DFT results

Q: What does r²SCAN, harmonic give for BiMg2O4 in Fd-3m, cubic?
A: The vib. entropy (298 K, r2SCAN) is 137.9 J/(mol K), the r2SCAN wavenumber of the highest optical mode at Γ excluding the non-analytical term is 625 cm⁻¹, the largest-magnitude imaginary frequency in the r2SCAN phonon spectrum (shown as negative, 0 if none) is 0 cm⁻¹, the lowest zone-center optical phonon frequency from r2SCAN (imaginary modes shown as negative) is 97 cm⁻¹, the avg. phonon freq. (DFT, r2SCAN) is 327 cm⁻¹ and the E_ZPE (r2SCAN) is 60.9 meV/atom.

Task: estimate the harmonic phonons (r²SCAN, with PBEsol+U's Born charges) result for Li5Ni4GaTi2O12 in C2.
Answer: vib. entropy (298 K, r2SCAN) 401 J/(mol K), C_V(298 K) from r2SCAN harmonic phonons 461 J/(mol K), r2SCAN wavenumber of the highest optical mode at Γ excluding the non-analytical term 665 cm⁻¹, largest-magnitude imaginary frequency in the r2SCAN phonon spectrum (shown as negative, 0 if none) 0 cm⁻¹, lowest zone-center optical phonon frequency from r2SCAN (imaginary modes shown as negative) 104 cm⁻¹ and avg. phonon freq. (DFT, r2SCAN) 359 cm⁻¹

Q: What does r²SCAN, harmonic give for η-carbide-type Ti4Ni2O?
A: The vib. entropy (298 K, r2SCAN) is 170.8 J/(mol K), the r2SCAN wavenumber of the highest optical mode at Γ excluding the non-analytical term is 480 cm⁻¹, the largest-magnitude imaginary frequency in the r2SCAN phonon spectrum (shown as negative, 0 if none) is 0 cm⁻¹, the lowest zone-center optical phonon frequency from r2SCAN (imaginary modes shown as negative) is 117 cm⁻¹, the avg. phonon freq. (DFT, r2SCAN) is 248 cm⁻¹ and the E_ZPE (r2SCAN) is 46.1 meV/atom.

Task: estimate the r²SCAN, harmonic result for Pr5Si4 in P41212, tetragonal.
Answer: vib. entropy (298 K, r2SCAN) 331.2 J/(mol K), r2SCAN wavenumber of the highest optical mode at Γ excluding the non-analytical term 343 cm⁻¹, largest-magnitude imaginary frequency in the r2SCAN phonon spectrum (shown as negative, 0 if none) 0 cm⁻¹, lowest zone-center optical phonon frequency from r2SCAN (imaginary modes shown as negative) 47 cm⁻¹, avg. phonon freq. (DFT, r2SCAN) 154 cm⁻¹ and E_ZPE (r2SCAN) 28.6 meV/atom

Q: What does r²SCAN, harmonic give for Ag2CdO4 in I41/amd, tetragonal?
A: The vib. entropy (298 K, r2SCAN) is 170.8 J/(mol K), the r2SCAN wavenumber of the highest optical mode at Γ excluding the non-analytical term is 606 cm⁻¹, the largest-magnitude imaginary frequency in the r2SCAN phonon spectrum (shown as negative, 0 if none) is 0 cm⁻¹, the lowest zone-center optical phonon frequency from r2SCAN (imaginary modes shown as negative) is 38 cm⁻¹, the avg. phonon freq. (DFT, r2SCAN) is 311 cm⁻¹ and the E_ZPE (r2SCAN) is 57.8 meV/atom.

Task: estimate the harmonic phonons (r²SCAN, with PBEsol+U's Born charges) result for Li4FeSbTe2O12 in P1.
Answer: vib. entropy (298 K, r2SCAN) 324 J/(mol K), C_V(298 K) from r2SCAN harmonic phonons 364 J/(mol K), r2SCAN wavenumber of the highest optical mode at Γ excluding the non-analytical term 783 cm⁻¹, largest-magnitude imaginary frequency in the r2SCAN phonon spectrum (shown as negative, 0 if none) 0 cm⁻¹, lowest zone-center optical phonon frequency from r2SCAN (imaginary modes shown as negative) 65 cm⁻¹ and avg. phonon freq. (DFT, r2SCAN) 397 cm⁻¹

Q: What does r²SCAN, harmonic give for ErCoAl3 in Pnma?
A: The vib. entropy (298 K, r2SCAN) is 137.0 J/(mol K), the r2SCAN wavenumber of the highest optical mode at Γ excluding the non-analytical term is 403 cm⁻¹, the largest-magnitude imaginary frequency in the r2SCAN phonon spectrum (shown as negative, 0 if none) is 0 cm⁻¹, the lowest zone-center optical phonon frequency from r2SCAN (imaginary modes shown as negative) is 70 cm⁻¹, the avg. phonon freq. (DFT, r2SCAN) is 224 cm⁻¹ and the E_ZPE (r2SCAN) is 41.7 meV/atom.

Task: estimate the r²SCAN, harmonic result for Y2NS in R-3m, rhombohedral.
Answer: vib. entropy (298 K, r2SCAN) 100.0 J/(mol K), r2SCAN wavenumber of the highest optical mode at Γ excluding the non-analytical term 389 cm⁻¹, largest-magnitude imaginary frequency in the r2SCAN phonon spectrum (shown as negative, 0 if none) 0 cm⁻¹, lowest zone-center optical phonon frequency from r2SCAN (imaginary modes shown as negative) 148 cm⁻¹, avg. phonon freq. (DFT, r2SCAN) 241 cm⁻¹ and E_ZPE (r2SCAN) 44.8 meV/atom

Q: What does r²SCAN, harmonic give for Cu2HgSnS4 in I-42m?
A: The vib. entropy (298 K, r2SCAN) is 284.8 J/(mol K), the r2SCAN wavenumber of the highest optical mode at Γ excluding the non-analytical term is 343 cm⁻¹, the largest-magnitude imaginary frequency in the r2SCAN phonon spectrum (shown as negative, 0 if none) is 0 cm⁻¹, the lowest zone-center optical phonon frequency from r2SCAN (imaginary modes shown as negative) is 45 cm⁻¹, the avg. phonon freq. (DFT, r2SCAN) is 178 cm⁻¹ and the E_ZPE (r2SCAN) is 33.1 meV/atom.

Task: estimate the r²SCAN, harmonic result for rutile tin dioxide (SnO2).
Answer: vib. entropy (298 K, r2SCAN) 52.8 J/(mol K), r2SCAN wavenumber of the highest optical mode at Γ excluding the non-analytical term 764 cm⁻¹, largest-magnitude imaginary frequency in the r2SCAN phonon spectrum (shown as negative, 0 if none) 0 cm⁻¹, lowest zone-center optical phonon frequency from r2SCAN (imaginary modes shown as negative) 119 cm⁻¹, avg. phonon freq. (DFT, r2SCAN) 385 cm⁻¹ and E_ZPE (r2SCAN) 71.6 meV/atom
Experimentally, it has a standard entropy of 49 J/(mol K) (298 K) and a highest zone-centre phonon of 781 cm⁻¹ (Raman).

Q: What does r²SCAN, harmonic give for Lu4MgGe4 in Pnma, orthorhombic?
A: The vib. entropy (298 K, r2SCAN) is 343.8 J/(mol K), the r2SCAN wavenumber of the highest optical mode at Γ excluding the non-analytical term is 290 cm⁻¹, the largest-magnitude imaginary frequency in the r2SCAN phonon spectrum (shown as negative, 0 if none) is 0 cm⁻¹, the lowest zone-center optical phonon frequency from r2SCAN (imaginary modes shown as negative) is 46 cm⁻¹, the avg. phonon freq. (DFT, r2SCAN) is 137 cm⁻¹ and the E_ZPE (r2SCAN) is 25.5 meV/atom.

Q: What does r²SCAN, harmonic give for bcc iron (Fe)?
A: The vib. entropy (298 K, r2SCAN) is 26.8 J/(mol K).
As measured, it has a standard entropy of 27.28 J/(mol K) (α, 298 K).

Q: What does r²SCAN, harmonic give for rock-salt CaO in Fm-3m?
A: The vib. entropy (298 K, r2SCAN) is 39.6 J/(mol K), the r2SCAN wavenumber of the highest optical mode at Γ excluding the non-analytical term is 284 cm⁻¹, the largest-magnitude imaginary frequency in the r2SCAN phonon spectrum (shown as negative, 0 if none) is 0 cm⁻¹, the lowest zone-center optical phonon frequency from r2SCAN (imaginary modes shown as negative) is 284 cm⁻¹, the avg. phonon freq. (DFT, r2SCAN) is 295 cm⁻¹ and the E_ZPE (r2SCAN) is 54.9 meV/atom.
In experiments on it, the standard entropy is 40 J/(mol K) (298.15 K) and the highest zone-centre phonon is 311 cm⁻¹.

Q: What does r²SCAN, harmonic give for ScAlN2 in Pna21?
A: The vib. entropy (298 K, r2SCAN) is 53.6 J/(mol K), the r2SCAN wavenumber of the highest optical mode at Γ excluding the non-analytical term is 745 cm⁻¹, the largest-magnitude imaginary frequency in the r2SCAN phonon spectrum (shown as negative, 0 if none) is 0 cm⁻¹, the lowest zone-center optical phonon frequency from r2SCAN (imaginary modes shown as negative) is 164 cm⁻¹, the avg. phonon freq. (DFT, r2SCAN) is 451 cm⁻¹ and the E_ZPE (r2SCAN) is 83.8 meV/atom.

Task: estimate the r²SCAN, harmonic result for Hf3ZnO in Cmcm, orthorhombic.
Answer: vib. entropy (298 K, r2SCAN) 164.5 J/(mol K), r2SCAN wavenumber of the highest optical mode at Γ excluding the non-analytical term 433 cm⁻¹, largest-magnitude imaginary frequency in the r2SCAN phonon spectrum (shown as negative, 0 if none) 0 cm⁻¹, lowest zone-center optical phonon frequency from r2SCAN (imaginary modes shown as negative) 80 cm⁻¹, avg. phonon freq. (DFT, r2SCAN) 186 cm⁻¹ and E_ZPE (r2SCAN) 34.6 meV/atom

Q: What does r²SCAN, harmonic give for CuNi4S8 in F-43m, cubic?
A: The vib. entropy (298 K, r2SCAN) is 309 J/(mol K), the r2SCAN wavenumber of the highest optical mode at Γ excluding the non-analytical term is 405 cm⁻¹, the largest-magnitude imaginary frequency in the r2SCAN phonon spectrum (shown as negative, 0 if none) is 0 cm⁻¹, the lowest zone-center optical phonon frequency from r2SCAN (imaginary modes shown as negative) is 129 cm⁻¹, the avg. phonon freq. (DFT, r2SCAN) is 253 cm⁻¹ and the E_ZPE (r2SCAN) is 47.1 meV/atom.